DFT results

At the DFT-PBEsol level, Ti4Ta4CrMo (P-1) (-1.2% biaxial strain in the (001) plane) (remark: without LO-TO splitting) shows a highest Γ-point phonon frequency of 249 cm⁻¹.

At the DFT-PBEsol level, Sc₂TiNbGe₂ (P4̄m2, tetragonal) (remark: without LO-TO splitting) shows a highest Γ-point phonon frequency of 309 cm⁻¹.

According to EAM (force field), TaTiMo2 (C2/m) (remark: without LO-TO splitting) has a highest Γ-point phonon frequency of 292 cm⁻¹.

According to rVV10, Sb₂Se₂Te (R3m, rhombohedral) (ε_[11̄00] = +2.4%, uniaxial) (remark: without LO-TO splitting) has a highest Γ-point phonon frequency of 174 cm⁻¹.

According to DFT (LDA), Mg₂C₃ (C2/m, monoclinic) (biaxial ε∥ = +3%, (100) plane) (remark: without LO-TO splitting) has a highest Γ-point phonon frequency of 1741 cm⁻¹.

According to SevenNet-0 (machine-learned potential), Cs2ThPbSeS3 (Pm) (remark: without LO-TO splitting) has a highest Γ-point phonon frequency of 258 cm⁻¹.

At the PET-MAD-S 1.6 (machine-learned potential) level, TiPd₂ (I4/mmm, tetragonal) ([001] axis strained by -3%, remaining dimensions unchanged) (remark: without LO-TO splitting) shows a highest Γ-point phonon frequency of 229 cm⁻¹.

At the DFT-r2SCAN level, SrAg2F6 (P21/m) (remark: without LO-TO splitting) shows a highest Γ-point phonon frequency of 414 cm⁻¹.

According to DFT-r2SCAN, Rb3Sc(OH)6 (R-3c) (remark: has imaginary modes; without LO-TO splitting) has a highest Γ-point phonon frequency of 3805 cm⁻¹.

Measurements on unstrained SiO2 (rutile (stishovite), P42/mnm) find a highest zone-centre phonon of 967 cm⁻¹ (Raman scattering). At the DFT-HSE06 level, SiO₂ (P6₃22, hexagonal) ([0001] axis strained by +2.4%, remaining dimensions unchanged) (remark: without LO-TO splitting) shows a highest Γ-point phonon frequency of 1215 cm⁻¹.

According to r2SCAN+U, CoP2O6 (C2/c) (remark: without LO-TO splitting) has a highest Γ-point phonon frequency of 1262 cm⁻¹.

At the DFT-PBEsol level, YScO₄ (Cm, monoclinic) (biaxial ε∥ = -1%, (010) plane) (remark: without LO-TO splitting) shows a highest Γ-point phonon frequency of 899 cm⁻¹.